| compound | symmetry | case | functional | remark | result | measured |
|---|---|---|---|---|---|---|
| triclinic Fe₃Al₂Si₃ | P1̄ | T = 300 K | r²SCAN | - | a-axis phonon thermal conductivity κ_ph 11 W/mK; κ_L,b 12 W/mK; lattice thermal conductivity along [001] 11 W/mK | - |
| tetragonal V₂Ni | I4/mmm | - | PET-OMat-S (machine-learned potential) | doubtful: the cell is unstable against strain in DFT | stiffness matrix element C11 200.2 GPa; stiffness matrix element C12 222.2 GPa; stiffness matrix element C13 137.7 GPa; stiffness matrix element C33 264.9 GPa; stiffness matrix element C44 53.57 GPa | - |
| ScZrMnCo3 | R3m | - | r²SCAN | - | unsigned quadrupole coupling constant (QCC) of Zr 9.91 MHz; highest Zr NQR frequency 2.97 MHz; electric field gradient V_zz at Mn -4.00 ×10²¹ V/m²; asymmetry parameter η of the Mn EFG tensor 0.00; unsigned quadrupole coupling constant (QCC) of Mn 31.9 MHz; highest Mn NQR frequency 9.58 MHz | - |
| cubic MgAgZnAl | F4̄3m | - | r²SCAN | - | mean Bader basin volume V_Bader of Mg 5.8 Å3; mean Bader basin volume V_Bader of Ag 25.2 Å3; mean Bader basin volume V_Bader of Zn 20.7 Å3; mean Bader basin volume V_Bader of Al 14.3 Å3 | - |
| orthorhombic CaYZn₄ | Immm | - | r²SCAN | - | average volume per atom 20.5 Å³/atom | - |
| ErNi10Si2 | P4/nmm | - | r²SCAN | - | average volume per atom 11.6 Å³/atom | volume 11.95 Å³/atom (diffraction) |
| trigonal Cd₃Hg₃Se₅Te | P3m1 | - | PET-OMAD-S (machine-learned potential) | without LO-TO splitting | highest phonon wavenumber at q = 0 (without LO–TO splitting) 186 cm⁻¹ | - |
| brannerite-type cadmium metavanadate | C2/m | self-trapped hole (STH) | r²SCAN | - | E_ST 0.14 eV; energy level above the valence band maximum 0.66 eV; lattice deformation energy 0.52 eV | - |
| triclinic Sr₂V₂O₇ (distrontium divanadate) | P1̄ | - | r²SCAN | - | n-type DOS effective mass 23 mₑ; effective density of states in the conduction band at 300 K 2.7e+21 per cm³; CB1–CB2 separation 0.09 eV; hole effective mass 4.8 mₑ; m_h* (DOS) 6.9 mₑ; 300 K effective density of valence-band states N_V 4.5e+20 per cm³ | - |
| 2H-vanadium(IV) sulfide | - | - | r²SCAN+rVV10 | - | average volume per atom 17.7 Å³/atom | - |
| rhombohedral PdAuCu₂ | R3m | - | r²SCAN | - | ρ_calc 12.68 g/cm^3; average nearest-neighbor distance ⟨d_NN⟩ 2.568 Å; a-axis lattice constant 2.759 Å; unit-cell edge length c 25.66 Å; average of the 12 shortest interatomic distances from the Pd site 2.752 Å | - |
| monoclinic Ba₅Sn₄ | C2/m | - | r²SCAN | - | reflectivity for light of wavelength 450 nm 44 %; reflectivity for light of wavelength 550 nm 43 %; reflectivity for light of wavelength 633 nm 43 %; reflectivity for light of wavelength 650 nm 43 % | - |
| triclinic AgPbAsO₄ | P1̄ | - | r²SCAN+SOC | - | r2SCAN gap with SOC 2.32 eV | - |
| Ag2CdZn3AlGaS8 | P1 | - | GGA-PBEsol | - | a-axis lattice constant 6.371 Å; unit-cell parameter b 6.642 Å; unit-cell edge length c 7.812 Å; ρ_calc 4.408 g/cm^3; average nearest-neighbor distance ⟨d_NN⟩ 2.321 Å | - |
| monoclinic BaP₂ | Pc | - | r²SCAN+rVV10 | - | closest P–P contact distance 2.19 Å; minimum Ba–P interatomic distance 3.23 Å | - |
| Cu₃TaTe₄(110) (P4̄3m)/CsCl(110) (Pm3̄m) interface | - | - | r²SCAN+rVV10 | - | d_min (film–substrate) 2.24 Å | - |
| Ca2Ru5Ga9 | I4/mmm | - | r²SCAN | - | N_3d(E_F) of Ca in states/(eV·Ca atom) 0.24; N_4d(E_F) of Ru in states/(eV·Ru atom) 0.37; N_4s(E_F) of Ga in states/(eV·Ga atom) 0.014; N_4p(E_F) of Ga in states/(eV·Ga atom) 0.16 | - |
| trigonal RaMnPoO₆ | P312 | - | r²SCAN | - | electron effective mass in the ab plane 0.82 mₑ; m_e*[001] 1.6 mₑ | - |
| Mg14Cd6Zn14TeSe35 | Cm | (201) surface | r²SCAN | may be polar | γ_surf 0.49 J/m² | - |
| MoCoZn | I4mm | - | r²SCAN | - | Mo 4d orbital occupancy per atom 5.5; band center ε_4d − E_F of occupied Mo states -2.60 eV; Co 3d orbital occupancy per atom 7.8; band center ε_3d − E_F of occupied Co states -2.62 eV; Zn 3d orbital occupancy per atom 9.9; band center ε_3d − E_F of occupied Zn states -7.39 eV | - |
| tetragonal Ba₂PdGa₁₀ | I4/mmm | - | r²SCAN | - | Ga 4p orbital occupancy per atom 2.2; band center ε_4p − E_F of occupied Ga states -3.25 eV | - |
| tetragonal ScCoIrSi₂ | I4̄m2 | - | r²SCAN | - | unscreened plasma frequency 4.28 eV; rms Fermi velocity ⟨v_F²⟩^(1/2) 4.76 ×10⁵ m/s; ρλ 14.8 ×10⁻¹⁶ Ω m²; minimum plasma frequency 3.70 eV; maximum plasma energy ħω_p 5.25 eV; resistivity–mean free path product along the best axis 10.7 ×10⁻¹⁶ Ω m² | - |
| TiB₂(0001) (P6/mmm)/Pd₇Se₄(110) (P2₁2₁2) interface | - | - | r²SCAN+rVV10 | - | work of separation W_sep 4.42 J/m²; d_min (film–substrate) 2.53 Å; work function of TiB₂ minus that of Pd₇Se₄ -0.46 eV | - |
| delta-YDS | Pnma | (210) slab, top layer O, then O and O | r²SCAN | - | displacement of surface oxygen atoms away from the middle of the slab -0.14 Å | - |